{"formula": "Zn2SSe", "sg": "P-4m2", "case": "(001)-plane biaxial strain: +4.5%", "xc": "PBE0@PBE", "calculated energy gap [eV]": 3.18}
{"formula": "RuFeO4", "sg": "Cmmm", "xc": "r²SCAN", "V/N [A^3/atom]": 10.3}
{"formula": "RbNaTiO3", "sg": "Cmcm", "xc": "r²SCAN", "density ρ [g/cm³]": 3.80, "decomposition energy ΔEd (compound minus competing phases) [meV atom⁻¹]": -23, "cohesive energy [eV/atom]": 5.17}
{"formula": "GaPdTiLi", "sg": "F-43m", "xc": "r2SCAN+rVV10", "ΔHf [eV/atom]": -0.43}
{"formula": "Al3Ni2La", "sg": "Cmcm", "expt.": "volume 17.06 Å³/atom (diffraction)", "xc": "GGA-PBE", "V/N [A^3/atom]": 17.2}
{"formula": "FeI2", "sg": "P-3m1", "xc": "HSE", "calculated energy gap [eV]": 2.33}
{"formula": "Al2CuNiSi2", "sg": "P-4m2", "xc": "r²SCAN", "ΔHf [eV/atom]": -0.34}
{"formula": "PdLaSi3", "sg": "I4mm", "xc": "GGA-PBE", "density ρ [g/cm³]": 5.90, "decomposition energy ΔEd (compound minus competing phases) [meV atom⁻¹]": -19, "cohesive energy [eV/atom]": 5.05, "electronic DOS g(EF) [per eV per atom]": 0.28}